[HSE06] Cs2TeS2 [Cmc21]: calculated Eg^dir = 2.10 eV
[r2SCAN] monoclinic Sr₂AuP [P2₁/m, #11]: calculated Eg^dir = 0.83 eV
[HSE06] monoclinic tritellurium dichloride [P2/c, #13]: calculated Eg^dir = 1.81 eV [lab value: Te3Cl2 (P21/c): optical gap 1.3 eV (powder, diffuse reflectance)]
[HSE06] trigonal Li₂SnN₂ [P3̄m1, #164]: calculated Eg^dir = 3.57 eV, density ρ = 5.41 g/cc, energy above the convex hull of competing phases = -9 meV per atom
[HSE06] orthorhombic Cs₂ZnSiO₄ [Cmc2₁, #36]: calculated Eg^dir = 5.24 eV
[HSE06] monoclinic Rb₃H₂(OH) [Pm, #6]: calculated Eg^dir = 4.45 eV
[HSE06] γ-Ge3N4 [Fd-3m]: calculated Eg^dir = 3.49 eV
[HSE06] rhombohedral CsLuTe₂ [R3̄m, #166]: calculated Eg^dir = 2.65 eV
[HSE06] HfNCl [Pmmn]: calculated Eg^dir = 3.28 eV [lab value: HfNCl (R-3m): smallest direct gap 4.0 eV (powder, optical spectroscopy)]
[HSE06] rhombohedral lanthanum oxybromide [R3̄m, #166]: calculated Eg^dir = 5.34 eV [lab value: LaOBr (P4/nmm): band gap 5.35 eV (powder, diffuse reflectance)]
[r2SCAN] cubic LuRhH₆ [F4̄3m, #216]: calculated Eg^dir = 3.45 eV
[HSE06] orthorhombic Tl₂Ag₂SnTe₄ [Fmm2, #42]: calculated Eg^dir = 1.15 eV, density ρ = 7.22 g/cc